r²SCAN predicts that RuRh₃ (P4/mmm, No. 123) has an unscreened Drude plasma energy of 8.97 eV, a minimum principal-axis bare plasma energy ħω_p,min of 8.51 eV, a ħω of the lowest plasmon of 9.38 eV, a −Re(ε)/Im(ε) at a wavelength of 633 nm of 0.95, an opaque-surface solar absorptance α_sol of 17 % and a daylight transmittance of a 10 nm film of 9 %.
HSE06 predicts that Cs₂RbGdF₆ (Fm-3m, No. 225) has a theoretical E_gap of 7.8 eV.
r2SCAN+U predicts that Na₂NiGaO₄ (P2/m, No. 10) has a m*_DOS (electrons) of 1.8 m_0, a conduction-band effective DOS at room temperature of 6.2e+19 cm^-3, an energy distance to the bottom of the conduction band of opposite spin of 1.76 eV, a hole eff. mass of 2.2 m_0, a hole DOS effective mass of 3.0 m_0 and an effective density of states in the valence band at room temperature of 1.3e+20 cm^-3.
r2SCAN+rVV10 predicts that tetragonal YSi₂ (101) on scheelite-type ZrGeO₄ (103) (remark: this method failed a lab check: work of separation) has a work of separation W_sep of 2.65 J/m2.
Eliashberg theory (on r2SCAN's linear response, with PBEsol's spin-orbit correction) gives Y₂Ir₃Si (R-3m, No. 166) (spin-orbit: if heavy) a r2SCAN-based isotropic Migdal–Eliashberg critical temperature corrected for spin-orbit interaction where applicable of 3.6 K, an anisotropic Eliashberg Tc with the r2SCAN functional (incl. SOC correction, if any) of 3.9 K, a λ of 0.68, a logarithmic average phonon frequency ω_log in r2SCAN, including any spin-orbit correction of 13.6 meV, a r2SCAN electronic specific heat coefficient γ, including any spin-orbit correction of 15.28 mJ/(mol K²) and a clean-limit λL (r2SCAN, SOC-corrected where applicable) of 67 nm.
r2SCAN with HSE06 band edges gives Zr on Ho's site in HoCuS2 (Pnma) (in the growth that favours it most) (remark: further charges may be stable) a defect formation enthalpy with the Fermi energy at midgap of 0.48 eV.
r²SCAN predicts that GdVO4 (I41/amd) (at 300 K) has a phonon thermal conductivity along the a axis of 7.5 W/m·K, a b-direction phonon thermal conductivity kph of 7.5 W/m·K and a κ_lat (c axis) of 9.3 W/m·K. In the lab, it shows a thermal conductivity of 8.5 W/(m K) (in the basal plane, 295 K, quasi-one-dimensional flash method) and a thermal conductivity of 12.3 W/(m K) (zircon, single crystal, along c, 300 K, undoped).
HSE06 gives elemental mercury (Cmmm, No. 65) a theoretical E_gap of 0.0 eV. In experiments on Hg (solid, R-3m), the band gap is 0 eV (a metal, no gap).
HSE06 gives MnCo4Ni4 (I4/mmm) (remark: doubtful) a ΔEf of -0.2 eV per atom.
r²SCAN gives NaTiO(PO4) (Pnma) a shear modulus G of 61 GPa and an E of 154 GPa.
r²SCAN predicts that Ti₃Mo₃Au₂ (R32, No. 155) (remark: doubtful) has a phonon resistivity ρph perpendicular to c at room temperature of 230.8 uOhm cm, a phonon contribution to the c-axis resistivity at room temperature of 204.9 uOhm cm, an electron-phonon coupling constant λ of 1.796 and an electron mean free path (EMFP) at room temperature of 0.946 nm.
r²SCAN predicts that Ni8P (I4/mmm) has a lattice parameter a of 7.317 angstrom and a unit-cell edge length c of 3.501 angstrom.
r²SCAN predicts that YTiO₃Br (C2/m, No. 12) has a hull distance of 0.0 meV per atom, an E_coh per atom of 6.39 eV per atom and a density of 4.65 g/cm^3.
PBEsol gives V₂NH (R-3m, No. 166) a density of 6.15 g/cm^3 and a density of states at the Fermi level of 0.43 per eV per atom.
r²SCAN predicts that CaMgSn₂O₆ (P4/mmm, No. 123) has a magnetization M of 0.0 Bohr magnetons per atom.
PBEsol predicts that Sc2N (P63mc) has a ΔEf of -1.4 eV per atom.